Calculated properties

## Mn3Co4Pb (I4/mmm, tetragonal)
PET-OMat-S (machine-learned potential) results
remark: without LO-TO splitting
ω_max(Γ): 275 cm^-1

## SnTeSe4 (C2/m, monoclinic)
r2SCAN+rVV10 results
remark: without LO-TO splitting
ω_max(Γ): 243 cm^-1

## Re5Ga (Cmmm, orthorhombic)
DFT-r2SCAN results
remark: without LO-TO splitting
ω_max(Γ): 216 cm^-1

## LuNi4Au (F-43m, cubic)
MACE-MPA-0 (machine-learned potential) results
remark: without LO-TO splitting
ω_max(Γ): 273 cm^-1

## CaPt3Si (I4mm, tetragonal)
DFT-HSE06 results
remark: without LO-TO splitting
ω_max(Γ): 476 cm^-1

## L10 NiFe, +1% biaxial strain parallel to (110)
DFT-PBEsol results
remark: without LO-TO splitting
ω_max(Γ): 294 cm^-1

## Mn2NiSn (P4/mmm, tetragonal)
DFT-PBEsol results
remark: without LO-TO splitting
ω_max(Γ): 273 cm^-1

## hexagonal InGaO3
DFT-r2SCAN results
remark: without LO-TO splitting
ω_max(Γ): 674 cm^-1

## MgCd2Zn2O5 (R3m, rhombohedral)
DFT-PBEsol results
remark: without LO-TO splitting
ω_max(Γ): 603 cm^-1

## TiTa2Ge6 (C222, orthorhombic)
PET-OMAD-S (machine-learned potential) results
remark: without LO-TO splitting
ω_max(Γ): 284 cm^-1

## C6Cl4O2 (P21/c), at 3 GPa
SevenNet-l3i5+D3(BJ) (machine-learned potential) results
remark: without LO-TO splitting
ω_max(Γ): 1714 cm^-1
lab value: C6Cl4O2 (P21/c) at ambient pressure: highest zone-centre phonon = 1690 cm⁻¹ (powder, FTIR absorption)

## SrCu2F11 (I4/mcm)
DFT-r2SCAN results
remark: has imaginary modes; without LO-TO splitting
ω_max(Γ): 686 cm^-1

## Ga3AsS3 (Cm, monoclinic)
DFT-r2SCAN results
remark: without LO-TO splitting
ω_max(Γ): 394 cm^-1

## Hf3SeS5 (R3, rhombohedral)
rVV10 results
remark: without LO-TO splitting
ω_max(Γ): 312 cm^-1

## BaAu3 (R-3m)
PET-OMat-S (machine-learned potential) results
remark: without LO-TO splitting
ω_max(Γ): 118 cm^-1

## Hf3GeSn2 (P3m1, trigonal)
MACE-MPA-0 (machine-learned potential) results
remark: without LO-TO splitting
ω_max(Γ): 230 cm^-1

## ScZrV2Sb2 (I4mm)
PET-OMAD-S (machine-learned potential) results
remark: without LO-TO splitting
ω_max(Γ): 276 cm^-1

## MoCl6 (P-31m)
HSE06+D3 results
remark: without LO-TO splitting
ω_max(Γ): 400 cm^-1

## Li2CdSn (F-43m, cubic)
DFT (LDA) results
remark: without LO-TO splitting
ω_max(Γ): 296 cm^-1

## C38H22 (P21/c, monoclinic)
r2SCAN+D3(BJ) results
remark: without LO-TO splitting
ω_max(Γ): 3210 cm^-1

## BaSr2Pd2 (Cmc21)
PET-MAD-S 1.6 (machine-learned potential) results
remark: without LO-TO splitting
ω_max(Γ): 134 cm^-1

## InS (P63/mmc, hexagonal)
r2SCAN+rVV10 results
remark: without LO-TO splitting
ω_max(Γ): 296 cm^-1
lab value: InS (Pnnm): highest zone-centre phonon = 317.6 cm⁻¹ (single crystal, 300 K, Raman scattering)

## Pd3Ag6Sn2Bi (P3m1, trigonal)
PET-OMat-S (machine-learned potential) results
remark: without LO-TO splitting
ω_max(Γ): 168 cm^-1

## K2Ba2SbBi (P4mm, tetragonal)
DFT-PBEsol results
remark: without LO-TO splitting
ω_max(Γ): 114 cm^-1

## β-InSe
r2SCAN+rVV10 results
remark: without LO-TO splitting
ω_max(Γ): 228 cm^-1
lab value: highest zone-centre phonon = 227 cm⁻¹ (micro-Raman at room temperature)

## sulvanite Cu3NbTe4
r2SCAN+rVV10 results
remark: without LO-TO splitting
ω_max(Γ): 264 cm^-1

## NaTiF4 (Pbcn)
r2SCAN+U results
remark: without LO-TO splitting
ω_max(Γ): 676 cm^-1

## InP (P42/mnm, tetragonal)
r2SCAN+rVV10 results
remark: without LO-TO splitting
ω_max(Γ): 352 cm^-1
lab value: InP (zinc blende, F-43m): highest zone-centre phonon = 302 cm⁻¹ (confocal micro-Raman)

## Pb2HfOS3 (Immm, orthorhombic), lattice fixed to that of Ba2HfOS3
DFT-PBEsol results
remark: doubtful: two programs disagree under PBEsol; without LO-TO splitting
ω_max(Γ): 365 cm^-1

## NSe (C2/c), at 2 GPa
rVV10 results
remark: without LO-TO splitting
ω_max(Γ): 744 cm^-1

## Ba2Ni(PO4)2 (P21/c, monoclinic)
r2SCAN+U results
remark: without LO-TO splitting
ω_max(Γ): 1166 cm^-1

## ZrRhPdAg (Pmmm, orthorhombic)
PET-OMat-S (machine-learned potential) results
remark: without LO-TO splitting
ω_max(Γ): 202 cm^-1